Computed values

HSE06 gives trigonal TiMoTaC₃ [P3m1] (under an applied pressure of 12 GPa) a volume of 10.0 Å³/atom.
PBEsol gives 2H-SiGe (under an applied pressure of 4 GPa) a volume of 20.3 Å³/atom.
B1WC gives wurtzite MgTe [P63mc] (+3% biaxial strain in the (0001) plane) a volume of 34.0 Å³/atom. In the lab, unstrained MgTe (P63mc) shows a volume of 32.42 Å³/atom (diffraction).
r2SCAN predicts that orthorhombic Cs₃IO₅ [Cmcm] has a volume of 22.1 Å³/atom.
rev-vdW-DF2 gives chalcopyrite AgGaS2 [I-42d] a volume of 21.7 Å³/atom. Measurements on AgGaS2 (I-42d) find a volume of 21.30 Å³/atom (diffraction).
r2SCAN+rVV10 gives orthorhombic Cs₂CdSiSe₄ [Fddd] a volume of 34.5 Å³/atom.
PBEsol predicts that rhombohedral ScAl₂CNO [R3̄m] has a volume of 11.1 Å³/atom.
r2SCAN+rVV10 predicts that monoclinic Ga₅As₅H₅IBr₄ [Cm] has a volume of 22.9 Å³/atom.
r2SCAN+D3 predicts that orthorhombic GeS [Pnma] has a volume of 21.6 Å³/atom. As measured, it has a volume of 20.54 Å³/atom (diffraction).
r2SCAN predicts that HfMo7 [Im-3m] has a volume of 16.1 Å³/atom.
r2SCAN gives Ba2(C3O3N3)(OCN) [P-1] a volume of 13.8 Å³/atom. In the lab, Ba2(C3O3N3)(OCN) (P-1) shows a volume of 13.70 Å³/atom (293 K, diffraction).
r2SCAN gives orthorhombic Sc₅GeBi₂ [Pnma] a volume of 23.2 Å³/atom.
SevenNet-l3i5 (machine-learned potential) gives AuHg2BSe2S2 [Pmn21] (remark: doubtful: it relaxed to a cell whose proportions differ from the given one's by over 8%) a volume of 23.8 Å³/atom.
HSE06 gives monoclinic Sr₂CaIn₃Bi₆ [C2/m] a volume of 30.8 Å³/atom.
r2SCAN+U gives triclinic Li₂ZnW₂O₈ [P1̄] a volume of 10.5 Å³/atom.
r2SCAN+rVV10 gives tetragonal BaCaNi₂Si₂ [P4mm] a volume of 22.7 Å³/atom.
r2SCAN predicts that rhombohedral Na₈GeSi₆O₁₈ [R3̄m] has a volume of 11.4 Å³/atom.
HSE06 predicts that tetragonal RuO₂ (ruthenium oxide) [P4₂/mnm] (-1.5% biaxial strain parallel to (110)) has a volume of 10.0 Å³/atom. Experimentally, unstrained RuO2 (P42/mnm) has a volume of 10.46 Å³/atom (diffraction).
r2SCAN gives monoclinic Hf₆N₅ [C2/m] a volume of 12.6 Å³/atom.
r2SCAN gives monoclinic CsNd(SeO₃)₂ [C2/c] a volume of 18.0 Å³/atom.
HSE06+D3(BJ) predicts that rhombohedral La₂SeF₂Cl₂ [R3̄m] (ε_[11̄00] = -2.4%, uniaxial) has a volume of 21.6 Å³/atom.
HSE12s predicts that tetragonal MgAg₂HfSe₄ [I4̄] has a volume of 27.7 Å³/atom.
r2SCAN+rVV10 predicts that orthorhombic Hg₃(BH₄)₂Te₂ [I2₁2₁2₁] (nonmagnetic calculation) has a volume of 15.6 Å³/atom.
r2SCAN+rVV10 gives a random alloy of Hf0.75Zr0.25Se3 [P21/m] a volume of 23.7 Å³/atom.